According to r2SCAN+U, triclinic BiW2O7 in #2 has a V/N of 13.3 Å^3/atom.
According to r2SCAN+rVV10, monoclinic CmAtBr2 in #12 has a V/N of 40.3 Å^3/atom.
At the r2SCAN+rVV10 level, Rb4InSbBr12 in P4/mmm shows a V/N of 33.0 Å^3/atom.
According to r2SCAN+rVV10, 2H-LiNbSe2 has a V/N of 18.0 Å^3/atom.
At the PBEsol+D3(BJ) level, CuGaI4 in I-4 (at 1 GPa) shows a V/N of 30.8 Å^3/atom. Experimentally, CuGaI4 (I-4) at ambient pressure has a volume of 35.91 Å³/atom (diffraction).
According to PET-MAD-S 1.6+D3(BJ) (machine-learned potential), rhombohedral Na3TiF7 in #160 has a V/N of 12.4 Å^3/atom.
According to rev-vdW-DF2, monoclinic BiScSe3 in #11 has a V/N of 27.3 Å^3/atom.
According to r2SCAN, monoclinic Y15CoO16(O2)8 in #8 has a V/N of 12.7 Å^3/atom.
At the CAM-B3LYP level, tetragonal Ga2GeTe in #122 (+3% equibiaxial strain in (001)) shows a V/N of 27.7 Å^3/atom.
According to r2SCAN, YSc2ZnN in P4/mmm has a V/N of 18.5 Å^3/atom.
At the r2SCAN level, monoclinic Cd2Sn2AsSb3 in #5 (-1.5% equibiaxial strain in (100)) shows a V/N of 32.9 Å^3/atom.
At the r2SCAN+rVV10 level, CsRbTl2Br4 in P2/m shows a V/N of 39.7 Å^3/atom.
According to r2SCAN, orthorhombic SrMgGe in #62 has a V/N of 25.8 Å^3/atom.
According to AM05, hexagonal BaCaSbH in #187 has a V/N of 27.7 Å^3/atom.
At the SevenNet-l3i5 (machine-learned potential) level, tetragonal BaPrAlO4 in #107 (remark: doubtful: it relaxed to a cell whose proportions differ from the given one's by over 8%) shows a V/N of 14.1 Å^3/atom.
According to r2SCAN, rhombohedral In5PSb4 in #160 (-3% equibiaxial strain in (0001)) has a V/N of 31.9 Å^3/atom.
According to PBEsol, cubic wolfram in #229 has a V/N of 15.7 Å^3/atom. Measurements on it find a volume of 15.85 Å³/atom (diffraction).
At the r2SCAN level, tetragonal Ir2PtCu in #123 shows a V/N of 13.9 Å^3/atom.
According to r2SCAN+rVV10, Tl2CdBr2F2 in I4/mmm has a V/N of 23.8 Å^3/atom.
At the MACE-MPA-0 (machine-learned potential) level, tetragonal ZrZn2Sb in #119 shows a V/N of 18.5 Å^3/atom.
According to r2SCAN+U, triclinic BaV3(BO3)4 in #1 has a V/N of 10.5 Å^3/atom.
According to r2SCAN+U, orthorhombic Ca5V3O12 in #19 has a V/N of 14.1 Å^3/atom.
According to SOGGA, trigonal NbV2RuN4 in #156 has a V/N of 9.2 Å^3/atom.
At the r2SCAN+rVV10 level, tetragonal Ag2HgGeTe4 in #121 shows a V/N of 31.6 Å^3/atom.
At the LDA level, CsCl-type TiRu (+0.75% uniaxial deformation along [111]) shows a V/N of 13.9 Å^3/atom. In the lab, unstrained TiRu (Pm-3m) shows a volume of 14.42 Å³/atom (diffraction).
According to SCAN+rVV10, hexagonal Hf2TiMnAl3 in #183 (+2% uniaxial deformation along [11-20]) (remark: doubtful) has a V/N of 17.1 Å^3/atom.
According to r2SCAN+U+rVV10, Ag2PbCuBr6 in P1 has a V/N of 27.5 Å^3/atom.
According to r2SCAN, rhombohedral BaY2Mg9 in #166 has a V/N of 27.5 Å^3/atom.
According to r2SCAN+rVV10, tetragonal Cs2GeI2Br2 in #139 has a V/N of 43.2 Å^3/atom.
At the rev-vdW-DF2 level, orthorhombic aluminium thiophosphate in #16 shows a V/N of 24.8 Å^3/atom. As measured, it has a volume of 23.99 Å³/atom (diffraction).
At the PBEsol level, triclinic Cu2Ga2SeTe3 in #1 (remark: doubtful: it relaxed to a cell whose proportions differ from the given one's by over 8%) shows a V/N of 25.5 Å^3/atom.
According to r2SCAN, orthorhombic Zn2Ga3Sn in #63 has a V/N of 18.5 Å^3/atom.